Within DFT (r2SCAN), Ti3V2Hf3 [Immm, No. 71] (pressure: 8 GPa) is found to have an a-axis length of 3.254 Å, a lattice parameter b of 4.516 Å, a lattice parameter c of 18.41 Å, a density ρ of 9.587 g/cm³, an average nearest-neighbour interatomic distance of 2.661 Å and a shortest Ti nearest-neighbour distance of 2.575 Å.
karrooite (MgTi2O5) [Cmcm] was studied in HSEsol, where its a-axis length equals 3.699 Å, its lattice parameter b equals 9.635 Å and its lattice parameter c equals 9.921 Å. Experiment gives it a = 3.739, b = 9.719, c = 10.016 Å (powder XRD, on the paper's own axes).